DFT results

* NbTe2(10-1)/Cu3VS4(100) interface: r2SCAN+rVV10 with HSE06 band edges (remark: this method failed a lab check: a barrier's change between two metals on one substrate) electron barrier height 1.40 eV, hole barrier height 0.60 eV
* InBP2 in R3m, No. 160, germanium-on-indium substitution (GeIn) (site 2 of 2), 1 in 8: BLYP density of states within about 0.4 eV of the Fermi energy 0.150 states/eV per atom
* ZrRh2 in P63/mmc, No. 194: r²SCAN ħω_p (intraband, unscreened) 3.65 eV, minimum Drude plasma frequency over polarization directions 3.21 eV, lowest plasmon excitation energy 9.98 eV, fraction of incident sunlight absorbed by an opaque specimen 43 %, luminous transmittance of a 10 nm thick film 11 %, hyperbolic spectral bandwidth Δ(ħω) 0.00 eV
* clinopyroxene calcium magnesium metasilicate: HSE06 theoretical band-gap energy 7.0 eV
* CoNiCu in P3m1, No. 156: PBEsol formation energy from the elements 0.1 eV/atom
* silicon carbide (SiC) in P42/mnm, No. 136: GFN1-xTB (tight binding) volume per atom 12 A^3/atom; vs measured: SiC (R3m): volume 10.35 Å³/atom (diffraction)
* Ba2W3O10 in C2/m, No. 12: r2SCANh formation energy from the elements -2.6 eV/atom
* PtF4(100)/MgNb2O6(100) junction: r2SCAN+rVV10 with HSE06 band edges band offset VBM(PtF4) − VBM(MgNb2O6) -1.23 eV, band offset CBM(PtF4) − CBM(MgNb2O6) -3.11 eV
* Sr2Pd3Bi in R-3m, No. 166: r²SCAN worst-axis resistivity scaling figure of merit ρ0 × λ 25.6 ×10⁻¹⁶ Ω m²
* Cs3AgHg2Cl8 in P-3m1, No. 164: r2SCAN+rVV10 electron mass m* in the basal (ab) plane 0.39 m_0, me* along c 0.69 m_0
* pyrochlore neodymium zirconate: r2SCAN shifted to the HSE06 gap (remark: 4f levels left out) n(0) 2.03, high-frequency dielectric constant ε∞ 4.11, index of refraction at 589 nm 2.06, Abbe number 40, threshold energy for direct absorption of 1 per micrometer 5.80 eV, theoretical absorption onset relative to the band gap 0.68 eV
* Hf2VAl in P4/mmm, No. 123: r²SCAN PDOS(EF) of hafnium 5d orbitals per eV per atom of Hf 0.50, PDOS(EF) of vanadium 3d orbitals per eV per atom of V 0.54, PDOS(EF) of aluminum 3p orbitals per eV per atom of Al 0.16
* Pr4N2Te3 in Pnma, No. 62: r2SCAN+rVV10 Pr 5d orbital occupancy per atom 1.7, praseodymium 5d band centre (filled states only, valence band top at zero) -2.66 eV, N 2p orbital occupancy per atom 3.9, nitrogen 2p band centre (filled states only, valence band top at zero) -2.31 eV, Te 5s orbital occupancy per atom 1.7, tellurium 5s band centre (filled states only, valence band top at zero) -10.79 eV
* MgFeInO4 in Imma: r2SCAN+U shifted to the HSE06 gap threshold energy for direct absorption of 1 per micrometer 4.28 eV, theoretical absorption onset relative to the band gap 0.15 eV, threshold energy for direct absorption of 10 per micrometer 4.48 eV, optical absorption coefficient for vertical transitions at a wavelength of 589 nm 0.00 per μm, ideal solar cell efficiency η (thickness L = 0.5 μm, direct absorption) 0.0 %
* Y2RuMg in P4/mmm, No. 123: PBEsol formation energy from the elements -0.2 eV/atom
* zircon-type ScVO4 in I41/amd: r²SCAN incompressibility 165 GPa; vs measured: bulk modulus 178 GPa (zircon, 300 K, high-pressure powder XRD)
* Sr3Ag4Zn2 in C2/m: r²SCAN elastic constant C44 16.5 GPa, elastic constant C55 15.6 GPa, elastic constant C66 16.6 GPa, elastic constant C15 -8.3 GPa, elastic constant C25 -8.0 GPa, elastic constant C35 -8.8 GPa
* C16H4N2S2F6 in P-1, No. 2: r2SCAN+rVV10 B/G 2.12, longitudinal sound velocity 3.64 km/s, transverse acoustic velocity 1.96 km/s, vm 2.18 km/s, Debye temperature TD 288 K, κ_min 0.83 W/m-K
* Nb6FeNi in Pm-3: r²SCAN plasma frequency 2.47 eV, square root of the mean-square Fermi velocity 2.02 ×10⁵ m/s, resistivity–mean free path product (ρλ) 18.0 ×10⁻¹⁶ Ω m²
* Ti3Ga/diamond(111) contact: r²SCAN interface energy 2.19 J/m²
* Fm-3m ZrN(100) on Ia-3 Sc2O3(100): r2SCAN+rVV10 (remark: this method failed a lab check: work of separation) interface separation energy 1.02 J/m²
* KNbS2 in P63/mmc, No. 194, at 300 K: r²SCAN κ_lat 12 W/m-K, isotopically pure lattice thermal conductivity 13 W/m-K, phonon thermal conductivity for a grain size of 100 nm 7.9 W/m-K, lattice thermal diffusivity αL 6.8 mm²/s, heat capacity at constant volume (Cv) 1.83 MJ/(m³ K), anharmonic phonon line width in % of frequency (heat-capacity-weighted average) 0.74
* Ba4B11O20F in Cmc21: vdW-DF2 formation energy from the elements -2.9 eV/atom
* Ti3RhGa2 in P4/mmm, No. 123: r²SCAN density of states at the Fermi level 0.67 per eV per atom